Calculated properties

PBEsol+DMFT run on HfFeAl5 in P4/mmm, at 10 GPa finished: γ = 7.406 mJ/(mol K²)
r²SCAN+U run on BaNiNpO6 in C2 finished: lattice vibrational entropy at 50 K = 24.3 J/(mol K), lattice vibrational entropy at 100 K = 66.6 J/(mol K), lattice vibrational entropy at 200 K = 147.6 J/(mol K), lattice vibrational entropy at 298 K = 213.3 J/(mol K), lattice vibrational entropy at 600 K = 351.9 J/(mol K), lattice vibrational entropy at 1000 K = 461.7 J/(mol K)
DFT-r2SCAN run on hexagonal Fe₂Ni₇ in P6̄2m finished: convex hull distance ΔE_hull = 110 meV/atom, cohesive energy = 4.66 eV atom⁻¹, Fermi-level density of states = 0.80 per eV per atom, Sommerfeld constant without mass enhancement = 16.83 mJ/(mol K²), theoretical density = 8.88 g/cm^3
DFT-r2SCAN run on Cu3Pd3Se8 in R-3m finished: convex hull distance ΔE_hull = 24 meV/atom, cohesive energy = 3.42 eV atom⁻¹, Fermi-level density of states = 0.60 per eV per atom, Sommerfeld constant without mass enhancement = 19.7 mJ/(mol K²), theoretical density = 6.73 g/cm^3
DFT-r2SCAN run on monoclinic Ag₂PO₄ in P2₁/m finished: convex hull distance ΔE_hull = 106 meV/atom, cohesive energy = 4.16 eV atom⁻¹, Fermi-level density of states = 0.25 per eV per atom, Sommerfeld constant without mass enhancement = 4.20 mJ/(mol K²), theoretical density = 4.89 g/cm^3
r²SCAN+rVV10 run on monoclinic Ba₈AgN₂ in C2/m finished: convex hull distance ΔE_hull = 56 meV/atom, cohesive energy = 3.12 eV atom⁻¹, Fermi-level density of states = 0.62 per eV per atom, Sommerfeld constant without mass enhancement = 16.2 mJ/(mol K²), theoretical density = 3.56 g/cm^3
DFT-r2SCAN run on tetragonal Ga₂SiSe in I4̄2d finished: lattice vibrational entropy at 50 K = 14.4 J/(mol K), lattice vibrational entropy at 100 K = 43.6 J/(mol K), lattice vibrational entropy at 200 K = 92.4 J/(mol K), lattice vibrational entropy at 298 K = 127.2 J/(mol K), lattice vibrational entropy at 600 K = 193.6 J/(mol K), lattice vibrational entropy at 1000 K = 243.6 J/(mol K)
DFT-r2SCAN run on tetragonal CuAlOSe in P4/nmm finished: convex hull distance ΔE_hull = 447 meV/atom, cohesive energy = 4.44 eV atom⁻¹, Fermi-level density of states = 0.22 per eV per atom, Sommerfeld constant without mass enhancement = 2.12 mJ/(mol K²), theoretical density = 5.68 g/cm^3
r²SCAN, harmonic run on Sc2Cu5Ga3 in R-3m finished: band-edge frequency ratio f_upper/f_lower of the first phononic bandgap calculated with r2SCAN (1 if no gap exists) = 1, zero-point energy (ZPE) calculated with r2SCAN = 29.6 meV/atom, r2SCAN vibrational entropy at 298 K = 346 J/(mol K)
PBEsol+DMFT run on tetragonal NbIr₃Si₂ in P4/mmm finished: γ = 8.250 mJ/(mol K²)
DFT-r2SCAN run on cubic YMgCu₄ in F4̄3m finished: lattice vibrational entropy at 50 K = 16.8 J/(mol K), lattice vibrational entropy at 100 K = 65.4 J/(mol K), lattice vibrational entropy at 200 K = 147.0 J/(mol K), lattice vibrational entropy at 298 K = 202.2 J/(mol K), lattice vibrational entropy at 600 K = 304.2 J/(mol K), lattice vibrational entropy at 1000 K = 379.8 J/(mol K)
DFT-r2SCAN run on orthorhombic VMn₅Ru₆ in Cmmm finished: convex hull distance ΔE_hull = 0.0 meV/atom, cohesive energy = 5.06 eV atom⁻¹, Fermi-level density of states = 0.54 per eV per atom, Sommerfeld constant without mass enhancement = 15.1 mJ/(mol K²), theoretical density = 9.60 g/cm^3
a learned potential, quasi-harmonic to first order, at constant pressure, on a structure that the potential relaxed and DFT didn't run on triclinic Be₃(BO₃)(CO₃)(OH) in P1 finished: Cp at room temperature (MLIP) = 164 J/(mol K)
r²SCAN, harmonic run on hexagonal WOs₃ in P6₃/mmc finished: band-edge frequency ratio f_upper/f_lower of the first phononic bandgap calculated with r2SCAN (1 if no gap exists) = 1, zero-point energy (ZPE) calculated with r2SCAN = 28.7 meV/atom, r2SCAN vibrational entropy at 298 K = 134.0 J/(mol K)
DFT-r2SCAN run on hexagonal Hf₃Cu₄Ga₂ in P6̄2m finished: convex hull distance ΔE_hull = 8 meV/atom, cohesive energy = 4.85 eV atom⁻¹, Fermi-level density of states = 0.40 per eV per atom, Sommerfeld constant without mass enhancement = 8.55 mJ/(mol K²), theoretical density = 11.04 g/cm^3, DFT+SOC formation energy = -0.363 eV atom⁻¹
DFT-r2SCAN run on tetragonal Er₂Ti₃Si₄ in P4₁2₁2 finished: convex hull distance ΔE_hull = 0.0 meV/atom, Fermi-level density of states = 0.62 per eV per atom, Sommerfeld constant without mass enhancement = 13.05 mJ/(mol K²), theoretical density = 6.21 g/cm^3, net non-4f magnetic moment = 1.23 μB per formula unit
PBEsol+DMFT run on BaPdSi3 in I4mm, (100) surface, 4.4 Å film finished: γ = 5.875 mJ/(mol K²)
DFT-r2SCAN run on cubic NbCrRuZn in F4̄3m finished: convex hull distance ΔE_hull = 25 meV/atom, cohesive energy = 4.63 eV atom⁻¹, Fermi-level density of states = 0.05 per eV per atom, Sommerfeld constant without mass enhancement = 0.48 mJ/(mol K²), theoretical density = 8.85 g/cm^3
r²SCAN+U run on Na2UO2(BO3) in Cmcm finished: lattice vibrational entropy at 50 K = 20.7 J/(mol K), lattice vibrational entropy at 100 K = 65.7 J/(mol K), lattice vibrational entropy at 200 K = 146.7 J/(mol K), lattice vibrational entropy at 298 K = 208.8 J/(mol K), lattice vibrational entropy at 600 K = 338.4 J/(mol K), lattice vibrational entropy at 1000 K = 445.5 J/(mol K)
PBEsol+DMFT run on rhombohedral Sc₄IrCoFe₂ in R3̄m finished: γ = 31.448 mJ/(mol K²)
DFT-r2SCAN run on orthorhombic Hf₃GaC in Cmcm finished: isochoric molar heat capacity at 50 K = 34.5 J/(mol K), isochoric molar heat capacity at 100 K = 73.0 J/(mol K), isochoric molar heat capacity at 200 K = 99.0 J/(mol K), isochoric molar heat capacity at 298 K = 110.0 J/(mol K), isochoric molar heat capacity at 600 K = 120.5 J/(mol K), isochoric molar heat capacity at 1000 K = 123.0 J/(mol K)
r²SCAN+rVV10 run on amorphous InGeSe (atomic ratio In:Ge:Se = 19:38:43) (remark: a learned potential made the glass) finished: phonon entropy at room temperature = 4.93 k_B per atom, zero-point vibrational energy = 25.2 meV/atom
DFT-r2SCAN run on Y3MnIr8 in R3m finished: convex hull distance ΔE_hull = 58 meV/atom, cohesive energy = 6.73 eV atom⁻¹, Fermi-level density of states = 0.76 per eV per atom, Sommerfeld constant without mass enhancement = 21.6 mJ/(mol K²), theoretical density = 14.76 g/cm^3, DFT+SOC formation energy = -0.687 eV atom⁻¹
DFT-r2SCAN run on CrSb2 in Pnnm finished: convex hull distance ΔE_hull = 16 meV/atom, cohesive energy = 2.94 eV atom⁻¹, Fermi-level density of states = 0.24 per eV per atom, Sommerfeld constant without mass enhancement = 1.71 mJ/(mol K²), theoretical density = 6.98 g/cm^3, DFT+SOC formation energy = -0.081 eV atom⁻¹; vs experiment: Sommerfeld coefficient = 0 mJ/(mol K²) (roughly, within experimental error, below 7 K, from the heat capacity, on a single crystal), density = 7.24 g/cm³ (loellingite)
DFT-r2SCAN run on Ca7Cu3 in P63mc finished: convex hull distance ΔE_hull = 42 meV/atom, cohesive energy = 2.66 eV atom⁻¹, Fermi-level density of states = 0.70 per eV per atom, Sommerfeld constant without mass enhancement = 16.5 mJ/(mol K²), theoretical density = 2.56 g/cm^3
DFT-r2SCAN run on monoclinic Ag₃ZrCl₂F₆ in C2/m finished: convex hull distance ΔE_hull = 51 meV/atom, cohesive energy = 4.04 eV atom⁻¹, Fermi-level density of states = 0.29 per eV per atom, Sommerfeld constant without mass enhancement = 8.3 mJ/(mol K²), theoretical density = 4.75 g/cm^3
DFT-r2SCAN run on orthorhombic MoRu in Cmmm finished: convex hull distance ΔE_hull = 47 meV/atom, cohesive energy = 5.95 eV atom⁻¹, Fermi-level density of states = 0.47 per eV per atom, Sommerfeld constant without mass enhancement = 2.20 mJ/(mol K²), theoretical density = 11.19 g/cm^3
DFT-r2SCAN run on ScNiC2 in Amm2 finished: softest optical mode frequency at q = 0 (negative if unstable) = 218.5 1/cm, average linear thermal expansion coefficient at room temperature = 8.116 10⁻⁶/K, Gruneisen gamma at room temperature = 1.419, molar heat capacity at constant pressure and 300 K = 74.48 J/(mol K), S at 298.15 K = 71.12 J/(mol K)
DFT-r2SCAN run on cubic ZrPdCuGa in F4̄3m finished: convex hull distance ΔE_hull = 66 meV/atom, cohesive energy = 4.68 eV atom⁻¹, Fermi-level density of states = 0.34 per eV per atom, Sommerfeld constant without mass enhancement = 3.20 mJ/(mol K²), theoretical density = 8.76 g/cm^3
PBEsol+DMFT run on hexagonal Fe₃Sn in P6₃/mmc finished: γ = 142.80 mJ/(mol K²)
r²SCAN, quasi-harmonic to first order, at constant pressure, with the electrons' part, if any run on hexagonal FeAl₃N₄ in P6₃mc finished: r2SCAN isobaric heat capacity at room temperature = 128.8 J/(mol K)
DFT-r2SCAN run on Zr6IrIn2 in P-62m finished: convex hull distance ΔE_hull = 15 meV/atom, cohesive energy = 5.59 eV atom⁻¹, Fermi-level density of states = 1.05 per eV per atom, Sommerfeld constant without mass enhancement = 22.14 mJ/(mol K²), theoretical density = 8.07 g/cm^3, DFT+SOC formation energy = -0.477 eV atom⁻¹